DFT results

HSE06 hybrid DFT gives CuBe₂BS₄ [Pmc2₁] a computed bandgap of 3.73 eV.
r²SCAN+rVV10 gives diamminedichloronickel(II) [C2/m] a crystal density of 2.41 g cm⁻³, a decomposition energy (negative if stable) of -21 meV/atom and a crystal binding energy relative to isolated atoms of 3.51 eV atom⁻¹.
r2SCAN meta-GGA gives NiZr₃Te₆ [P1̄] a crystal density of 6.46 g cm⁻³, a crystal binding energy relative to isolated atoms of 4.47 eV atom⁻¹ and a density of states at the Fermi level of 0.16 per eV per atom.
In experiments on FeCl2 (R-3m), the saturation moment per atom is 1.467 μB (single crystal, in a saturating field, 4.2 K, saturation magnetisation above the metamagnetic transition). LDA (VWN) predicts that 1T-FeCl2 [P-3m1] (started as C2/m) has a net magnetic moment μ of 1.33 μB/atom.
HSE06 hybrid DFT predicts that CaGeN₂ [R3̄m] has a computed minimum direct energy gap of 3.08 eV.
rSCAN gives BaLiTeF [P4/nmm] a computed bandgap of 3.05 eV.
DFT (PBEsol) predicts that KMoO₃ [Pm3̄m] has a crystal density of 5.10 g cm⁻³ and a density of states at the Fermi level of 0.21 per eV per atom.
Stillinger-Weber (force field) predicts that zinc-blende CdTe [F-43m] (+2.4% uniaxial strain along [110]) has an E_strained − E_unstrained of 2.428 meV/atom and a tension-positive uniaxial stress of 0.930 GPa.
Experiment gives unstrained CdS (sphalerite, F-43m) a band gap of 2.4 eV. HSE06 hybrid DFT gives zinc-blende cadmium monosulfide [F4̄3m] (biaxially strained by +1.2% in the (001) plane) a computed minimum vertical band gap of 1.782 eV.
DFT (PBE) predicts that ordered Cs₀.₇₅K₀.₂₅Br [Im3̄m] has a bulk modulus B of 13 GPa.
r2SCAN meta-GGA gives Os₃Al₄Ge₂ [P4/mmm] a crystal density of 10.26 g cm⁻³, a decomposition energy (negative if stable) of 116 meV/atom, a crystal binding energy relative to isolated atoms of 5.49 eV atom⁻¹ and a density of states at the Fermi level of 0.14 per eV per atom.
DFT (PBEsol) predicts that rhombohedral sodium azide (at a pressure of 9 GPa) has a lowest zone-center optical phonon frequency (negative if imaginary) of 153.1 cm⁻¹.